## HfSSe (C2/m), sheet, 2 layers
PET-OMat-S+D3(BJ) (machine-learned potential) results
cleavage energy Ecl: 0.41 J/m2

## double perovskite strontium magnesium molybdate (I4/m)
r2SCAN+rVV10 results
average volume per atom: 12.2 Å³ per atom
experimental value: Sr2MgMoO6 (P-1): volume = 12.27 Å³/atom (diffraction)

## calcium squarate (I41/amd)
DFT-r2SCAN results
shear modulus G: 19 GPa
modulus of elasticity in tension: 52 GPa

## AlGaN2 (P4/mmm), uniaxial strain ∥ [001]: -1%
DFT-r2SCAN results
lowest optical phonon frequency at Γ (imaginary shown as negative): 233.6 cm^-1

## SrMgF4 (Cmc21)
PBE0 results
average volume per atom: 13.5 Å³ per atom
experimental value: SrMgF4 (P21): volume = 13.31 Å³/atom (298 K, diffraction)

## FeIrMgS4 (Imma)
DFT-r2SCAN results
largest atomic magnetic moment: 3.44 Bohr magnetons
saturation magnetization: 0.00 T
min(E_non-FM) − EFM: -131 meV per magnetic atom

## Al2Ni (Cmcm)
DFT-PBEsol results
Debye temperature from elastic constants: 369.1 K

## Fe5O8Si (R3m)
r2SCAN+U results
largest atomic magnetic moment: 3.87 Bohr magnetons
saturation magnetization: 0.96 T
min(E_non-FM) − EFM: -129 meV per magnetic atom

## Bi4Pa3Pt3 (I-43d)
DFT-r2SCAN results
formation energy: -0.69 eV atom⁻¹

## scheelite-type lutetium orthovanadate
DFT-PBE results
calculated direct band gap: 2.545 eV
experimental value: LuVO4 (I41/amd): band gap = 3.76 eV (optical absorption)

## BaCeO3 (Imma)
DFT-r2SCAN results
D_calc: 6.30 g/cm^3
energy relative to competing phases: -38 meV/atom
atomization energy per atom: 6.33 eV atom⁻¹
experimental value: BaCeO3 (perovskite type, Pnma): density = 6.355 g/cm³ (X-ray cell volume)

## AgBr2Na (P4/mmm)
DFT-HSE06 results
calculated direct band gap: 3.88 eV

## Ir2MgSi (Fm-3m)
DFT-PBEsol results
remark: doubtful: the average over energy may be far from the value at the Fermi level itself, and can even change the other way
average DOS within approximately ±0.2 eV of the Fermi level: 0.391 states/eV per atom
⟨vF⟩: 3.211 10⁵ m/s

## iron diboride (Pmmn)
DFT-r2SCAN results
largest atomic magnetic moment: 0.46 Bohr magnetons
saturation magnetization: 0.00 T
absolute value of the spin polarization at EF: 0.0 %
min(E_non-FM) − EFM: -13.9 meV per magnetic atom

## O12Si6Xe (R-3)
DFT-HSE06 results
calculated direct band gap: 7.54 eV

## ScGeH (I41/amd)
DFT-r2SCAN results
average volume per atom: 13.2 Å³ per atom

## matlockite ClFPb
DFT-PBEsol results
G_VRH: 21.23 GPa
aggregate Young's modulus Y (VRH): 56.71 GPa
elastic tensor component C11: 88.07 GPa
elastic tensor component C12: 46.39 GPa
elastic tensor component C13: 45.56 GPa

## Al2Se2SiZn (I-4m2)
r2SCAN+rVV10 results
formation energy: -0.50 eV atom⁻¹

## L-SbOF (Pnma)
r2SCAN+rVV10 results
average volume per atom: 16.1 Å³ per atom
experimental value: volume = 16.62 Å³/atom (diffraction)

## Ag4MoO4 (F-43m)
DFT-r2SCAN results
D_calc: 5.58 g/cm^3
energy relative to competing phases: 86 meV/atom
atomization energy per atom: 4.10 eV atom⁻¹

## TiS (P-6m2)
optB88-vdW results
lowest optical phonon frequency at Γ (imaginary shown as negative): 315.1 cm^-1

## AsBInN (P3m1), P = 2 GPa
DFT-PBEsol results
calculated electronic band gap: 0.00 eV

## CuGe2SmZn (P4/nmm)
DFT-r2SCAN results
average volume per atom: 17.9 Å³ per atom

## ReSSe (R3m)
rev-vdW-DF2 results
lowest optical phonon frequency at Γ (imaginary shown as negative): 155.3 cm^-1

## Ge3Nb (I4/mmm)
DFT-PBEsol results
lowest optical phonon frequency at Γ (imaginary shown as negative): 57.50 cm^-1

## Ba2YReO6 (Fm-3m)
DFT-r2SCAN results
largest atomic magnetic moment: 0.86 Bohr magnetons
saturation magnetization: 0.00 T
absolute value of the spin polarization at EF: 0.0 %
min(E_non-FM) − EFM: -5 meV per magnetic atom
experimental value: ordered moment = 0.47 μB (powder, for Re, 6 K, elastic neutron scattering)

## LiO8Rb2Tc2 (C2)
DFT-r2SCAN results
D_calc: 3.70 g/cm^3
energy relative to competing phases: 77 meV/atom
atomization energy per atom: 4.76 eV atom⁻¹

## MnTe3Th (Cmcm)
DFT-r2SCAN results
formation energy: -1.10 eV atom⁻¹

## IIrLa (P-3m1)
DFT-PBE results
D_calc: 7.25 g/cm^3
energy relative to competing phases: -43 meV/atom
atomization energy per atom: 5.44 eV atom⁻¹
density of states at the Fermi level: 0.25 per eV per atom

## 1T-tantalum diselenide
PBE+D3(BJ) results
lowest optical phonon frequency at Γ (imaginary shown as negative): 156.2 cm^-1

## Cu2Li2N2Sr (I41/amd), temperature: 300
Boltzmann equation in PET-MAD, on a structure that the potential relaxed and DFT didn't results
Tr(κL)/3 at 300 K (BTE, ML interatomic potential): 8.62 W m⁻¹ K⁻¹
highest principal lattice thermal conductivity at 300 K from the Peierls–Boltzmann equation with a machine-learned force field: 11.57 W m⁻¹ K⁻¹
lattice thermal conductivity along the least conductive direction at 300 K (BTE, machine-learned potential): 2.72 W m⁻¹ K⁻¹
highest-to-lowest directional ratio of lattice thermal conductivity κl at 300 K obtained by solving the BTE with a machine learning potential (MLP): 4.26
κL,avg (300 K, isotopically pure, BTE, MLIP): 8.93 W m⁻¹ K⁻¹
average phonon linewidth as a percentage of frequency at 300 K from a BTE calculation with a machine learning potential (MLP): 1.9 %

## HfN2Zr (P-6m2), uniaxial strain ∥ [0001]: +1.2%
DFT-PBE results
lowest optical phonon frequency at Γ (imaginary shown as negative): 154.0 cm^-1